{"formula": "Fe3CrSb4", "sg": "P-3m1", "xc": "r²SCAN", "E_above_hull [meV atom⁻¹]": 98, "cohesion energy [eV per atom]": 3.40, "electronic DOS g(E_F) [per eV per atom]": 0.55, "unrenormalized Sommerfeld coefficient γ_0 [mJ/(mol K²)]": 10.32, "mass per unit volume [g/cc]": 7.65, "formation energy with SOC [eV per atom]": 0.062}
{"formula": "Zn3AuSc6", "sg": "P2_1/m", "xc": "r²SCAN", "E_above_hull [meV atom⁻¹]": 71, "cohesion energy [eV per atom]": 3.60, "electronic DOS g(E_F) [per eV per atom]": 0.62, "unrenormalized Sommerfeld coefficient γ_0 [mJ/(mol K²)]": 14.7, "mass per unit volume [g/cc]": 5.48, "formation energy with SOC [eV per atom]": -0.408}
{"formula": "KSCN", "sg": "Pbcm", "xc": "r²SCAN", "vibrational entropy S_vib at T = 50 K [J/(mol K)]": 16.8, "vibrational entropy S_vib at T = 100 K [J/(mol K)]": 47.6, "vibrational entropy S_vib at T = 200 K [J/(mol K)]": 90.8, "vibrational entropy S_vib at T = 298 K [J/(mol K)]": 120.4, "vibrational entropy S_vib at T = 600 K [J/(mol K)]": 178.8, "vibrational entropy S_vib at T = 1000 K [J/(mol K)]": 225.6, "experiment": "standard entropy = 124.3 J/(mol K) (298.15 K, evaluated compilation)"}
{"formula": "In3Se4", "sg": "R-3m", "xc": "r2SCAN+rVV10, harmonic", "edge wavenumber ratio ν_high/ν_low for the first gap in the r2SCAN lattice vibration spectrum (1 in the absence of a gap)": 1.04, "zero-point energy (r2SCAN) [meV atom⁻¹]": 22.2, "r2SCAN vibrational entropy at 298 K [J/(mol K)]": 294.7}
{"formula": "OsCa3N3", "sg": "Cmcm", "xc": "r²SCAN", "E_above_hull [meV atom⁻¹]": 0.0, "cohesion energy [eV per atom]": 4.98, "electronic DOS g(E_F) [per eV per atom]": 0.24, "unrenormalized Sommerfeld coefficient γ_0 [mJ/(mol K²)]": 3.99, "mass per unit volume [g/cc]": 5.35, "formation energy with SOC [eV per atom]": -0.877}
{"formula": "AuAsTe4", "sg": "C2/m", "xc": "r2SCAN+rVV10", "E_above_hull [meV atom⁻¹]": 46, "cohesion energy [eV per atom]": 2.81, "electronic DOS g(E_F) [per eV per atom]": 0.46, "unrenormalized Sommerfeld coefficient γ_0 [mJ/(mol K²)]": 6.54, "mass per unit volume [g/cc]": 8.16, "formation energy with SOC [eV per atom]": 0.008}
{"formula": "In3TaTi4", "sg": "I4/mmm", "xc": "r²SCAN", "E_above_hull [meV atom⁻¹]": 17, "cohesion energy [eV per atom]": 4.44, "electronic DOS g(E_F) [per eV per atom]": 0.42, "unrenormalized Sommerfeld coefficient γ_0 [mJ/(mol K²)]": 7.92, "mass per unit volume [g/cc]": 8.08, "formation energy with SOC [eV per atom]": -0.207}
{"formula": "Zr2Hf2CN3", "sg": "Pmmm", "xc": "PBEsol", "lowest optical phonon frequency at Γ (imaginary shown as negative) [cm^-1]": 105.0, "mean linear expansion coefficient α at 300 K [10⁻⁶/K]": 5.923, "Grüneisen constant γ at 300 K": 1.751, "C_p at 300 K [J/(mol K)]": 157.84, "standard entropy at 298.15 K [J/(mol K)]": 157.68}
{"formula": "Cr3Sr2As2O2", "sg": "I4/mmm", "xc": "r²SCAN", "E_above_hull [meV atom⁻¹]": 0.0, "cohesion energy [eV per atom]": 4.39, "electronic DOS g(E_F) [per eV per atom]": 0.37, "unrenormalized Sommerfeld coefficient γ_0 [mJ/(mol K²)]": 7.83, "mass per unit volume [g/cc]": 5.57}
{"formula": "Sc2PTe2", "sg": "R-3m", "xc": "r2SCAN+rVV10", "E_above_hull [meV atom⁻¹]": 125, "cohesion energy [eV per atom]": 4.69, "electronic DOS g(E_F) [per eV per atom]": 0.47, "unrenormalized Sommerfeld coefficient γ_0 [mJ/(mol K²)]": 5.55, "mass per unit volume [g/cc]": 4.94, "formation energy with SOC [eV per atom]": -1.297}
{"formula": "Ruddlesden-Popper strontium orthotitanate (Sr2TiO4)", "xc": "r2SCAN, harmonic", "r2SCAN vibrational entropy at 298 K [J/(mol K)]": 159.6, "ω_max(Γ) (r2SCAN, no LO-TO splitting) [cm^-1]": 565, "largest imaginary phonon frequency (r2SCAN, given as negative, 0 if none) [cm^-1]": 0, "lowest Γ-point optical phonon frequency (r2SCAN, negative if imaginary) [cm^-1]": 117, "r²SCAN mean phonon frequency [cm^-1]": 300, "zero-point energy (r2SCAN) [meV atom⁻¹]": 55.7, "experiment": "standard entropy = 38 cal/(mol K) (298.16 K, low-temperature calorimetry), highest zone-centre phonon = 578 cm⁻¹ (powder, Raman)"}
{"formula": "MoMgB4", "sg": "Immm", "xc": "r²SCAN", "E_above_hull [meV atom⁻¹]": 0.0, "cohesion energy [eV per atom]": 5.70, "electronic DOS g(E_F) [per eV per atom]": 0.22, "unrenormalized Sommerfeld coefficient γ_0 [mJ/(mol K²)]": 3.06, "mass per unit volume [g/cc]": 5.13}
{"formula": "Ni2Zr3Hf", "sg": "Fmm2", "xc": "r²SCAN", "E_above_hull [meV atom⁻¹]": 11, "cohesion energy [eV per atom]": 5.76, "electronic DOS g(E_F) [per eV per atom]": 0.85, "unrenormalized Sommerfeld coefficient γ_0 [mJ/(mol K²)]": 12.00, "mass per unit volume [g/cc]": 8.69, "formation energy with SOC [eV per atom]": -0.311}
{"formula": "CsAg4Cl7", "sg": "Immm", "xc": "r2SCAN+rVV10", "molar heat capacity at constant volume at 50 K [J/(mol K)]": 145, "molar heat capacity at constant volume at 100 K [J/(mol K)]": 230, "molar heat capacity at constant volume at 200 K [J/(mol K)]": 277, "molar heat capacity at constant volume at 298 K [J/(mol K)]": 289, "molar heat capacity at constant volume at 600 K [J/(mol K)]": 296, "molar heat capacity at constant volume at 1000 K [J/(mol K)]": 299}
{"formula": "Al8Ir2Mo", "sg": "Immm", "xc": "r²SCAN", "E_above_hull [meV atom⁻¹]": 12, "cohesion energy [eV per atom]": 5.06, "electronic DOS g(E_F) [per eV per atom]": 0.12, "unrenormalized Sommerfeld coefficient γ_0 [mJ/(mol K²)]": 3.2, "mass per unit volume [g/cc]": 6.97, "formation energy with SOC [eV per atom]": -0.631}
{"formula": "Sn4TeS3", "sg": "Pm", "xc": "r2SCAN+rVV10", "molar heat capacity at constant volume at 50 K [J/(mol K)]": 87.2, "molar heat capacity at constant volume at 100 K [J/(mol K)]": 144.8, "molar heat capacity at constant volume at 200 K [J/(mol K)]": 181.6, "molar heat capacity at constant volume at 298 K [J/(mol K)]": 191.2, "molar heat capacity at constant volume at 600 K [J/(mol K)]": 197.6, "molar heat capacity at constant volume at 1000 K [J/(mol K)]": 198.4}
{"formula": "SnPt2S6", "sg": "C2/m", "xc": "r2SCAN+rVV10", "molar heat capacity at constant volume at 50 K [J/(mol K)]": 36.9, "molar heat capacity at constant volume at 100 K [J/(mol K)]": 96.3, "molar heat capacity at constant volume at 200 K [J/(mol K)]": 171.9, "molar heat capacity at constant volume at 298 K [J/(mol K)]": 198.0, "molar heat capacity at constant volume at 600 K [J/(mol K)]": 217.8, "molar heat capacity at constant volume at 1000 K [J/(mol K)]": 222.3}
{"formula": "amorphous Se-Sb-S (34 at.% Sb and 29 at.% S, balance Se)", "xc": "r2SCAN+rVV10", "remark": "a learned potential made the glass", "vibrational entropy S_vib at 300 K [k_B per atom]": 4.92, "zero-point vibrational energy (ZPVE) [meV atom⁻¹]": 26.9}
{"formula": "InCu4Y", "sg": "F-43m", "xc": "PBEsol", "lowest optical phonon frequency at Γ (imaginary shown as negative) [cm^-1]": 109.9, "mean linear expansion coefficient α at 300 K [10⁻⁶/K]": 14.46, "Grüneisen constant γ at 300 K": 1.938, "C_p at 300 K [J/(mol K)]": 146.70, "standard entropy at 298.15 K [J/(mol K)]": 213.48}
{"formula": "Fe4CoPdMn2", "sg": "I4/mmm", "xc": "PBEsol+DMFT", "Sommerfeld coefficient γ [mJ/(mol K²)]": 81.52}
{"formula": "HfO2", "sg": "P42/nmc", "case": "at 5 GPa", "xc": "PET-OMAD-S (machine-learned potential)", "lowest optical phonon frequency at Γ (imaginary shown as negative) [cm^-1]": 108.0, "mean linear expansion coefficient α at 300 K [10⁻⁶/K]": 10.81, "linear thermal expansivity normal to the c-axis at 300 K [10⁻⁶/K]": 9.180, "CTE ∥ c at 300 K [10⁻⁶/K]": 14.09, "Grüneisen constant γ at 300 K": 2.315, "C_p at 300 K [J/(mol K)]": 57.84, "experiment": "HfO2 (monoclinic, P21/c) at ambient pressure: linear thermal expansion coefficient = 5.8 10⁻⁶/K (polycrystal, 298 to 1573 K); HfO2 (monoclinic, baddeleyite type, P21/c) at ambient pressure: linear thermal expansion coefficient = 5.85 10⁻⁶/K; HfO2 (phase not stated) at ambient pressure: linear thermal expansion coefficient = 5.8 10⁻⁶/K (293 to 1273 K), heat capacity = 60.25 J/(mol K) (298.15 K)"}
{"formula": "SnAl5La12", "sg": "Immm", "xc": "r²SCAN", "E_above_hull [meV atom⁻¹]": 64, "cohesion energy [eV per atom]": 4.13, "electronic DOS g(E_F) [per eV per atom]": 0.86, "unrenormalized Sommerfeld coefficient γ_0 [mJ/(mol K²)]": 36.5, "mass per unit volume [g/cc]": 5.39, "formation energy with SOC [eV per atom]": -0.335}
{"formula": "La2CuNiO6", "sg": "R-3", "xc": "r2SCAN+U", "E_above_hull [meV atom⁻¹]": 23, "electronic DOS g(E_F) [per eV per atom]": 0.14, "unrenormalized Sommerfeld coefficient γ_0 [mJ/(mol K²)]": 3.2, "mass per unit volume [g/cc]": 7.20}
{"formula": "PdCo2Sc4", "sg": "R-3m", "xc": "r²SCAN", "E_above_hull [meV atom⁻¹]": 115, "cohesion energy [eV per atom]": 4.58, "electronic DOS g(E_F) [per eV per atom]": 0.50, "unrenormalized Sommerfeld coefficient γ_0 [mJ/(mol K²)]": 8.19, "mass per unit volume [g/cc]": 5.39}
{"formula": "Sr3La2PuTe6", "sg": "C2/m", "xc": "r2SCAN+rVV10", "E_above_hull [meV atom⁻¹]": 38, "cohesion energy [eV per atom]": 4.59, "electronic DOS g(E_F) [per eV per atom]": 0.47, "unrenormalized Sommerfeld coefficient γ_0 [mJ/(mol K²)]": 13.4, "mass per unit volume [g/cc]": 6.16, "formation energy with SOC [eV per atom]": -1.812}
{"formula": "SnAu4MgSc2", "sg": "R-3m", "xc": "r²SCAN", "E_above_hull [meV atom⁻¹]": 88, "cohesion energy [eV per atom]": 4.05, "electronic DOS g(E_F) [per eV per atom]": 0.48, "unrenormalized Sommerfeld coefficient γ_0 [mJ/(mol K²)]": 8.96, "mass per unit volume [g/cc]": 11.17, "formation energy with SOC [eV per atom]": -0.724}
{"formula": "Ga3CoLu2", "sg": "P-3m1", "xc": "r²SCAN", "E_above_hull [meV atom⁻¹]": 15, "cohesion energy [eV per atom]": 4.23, "electronic DOS g(E_F) [per eV per atom]": 0.28, "unrenormalized Sommerfeld coefficient γ_0 [mJ/(mol K²)]": 3.96, "mass per unit volume [g/cc]": 9.51}
{"formula": "rhombohedral bismuth telluride (Bi2Te3)", "xc": "r2SCAN+rVV10, quasi-harmonic to first order, at constant pressure, with the electrons' part, if any", "C_P (r²SCAN, T = 300 K) [J/(mol K)]": 124.5, "experiment": "heat capacity = 124 J/(mol K) (polycrystal, 300 K)"}
{"formula": "RuNiSrP2", "sg": "I-4m2", "xc": "r²SCAN", "E_above_hull [meV atom⁻¹]": 44, "cohesion energy [eV per atom]": 4.82, "electronic DOS g(E_F) [per eV per atom]": 0.56, "unrenormalized Sommerfeld coefficient γ_0 [mJ/(mol K²)]": 6.55, "mass per unit volume [g/cc]": 5.80}
{"formula": "ZnAu6Mg5", "sg": "Immm", "xc": "r²SCAN", "E_above_hull [meV atom⁻¹]": 3, "cohesion energy [eV per atom]": 3.09, "electronic DOS g(E_F) [per eV per atom]": 0.25, "unrenormalized Sommerfeld coefficient γ_0 [mJ/(mol K²)]": 7.0, "mass per unit volume [g/cc]": 11.04, "formation energy with SOC [eV per atom]": -0.553}
{"formula": "amorphous Se-Sb-As (34 at.% Sb and 23 at.% As, balance Se)", "xc": "r2SCAN+rVV10", "remark": "a learned potential made the glass", "vibrational entropy S_vib at 300 K [k_B per atom]": 5.26, "zero-point vibrational energy (ZPVE) [meV atom⁻¹]": 23.1}
{"formula": "Ag5PdLa6", "sg": "Cmmm", "xc": "r²SCAN", "E_above_hull [meV atom⁻¹]": 21, "cohesion energy [eV per atom]": 3.85, "electronic DOS g(E_F) [per eV per atom]": 0.81, "unrenormalized Sommerfeld coefficient γ_0 [mJ/(mol K²)]": 22.8, "mass per unit volume [g/cc]": 7.51}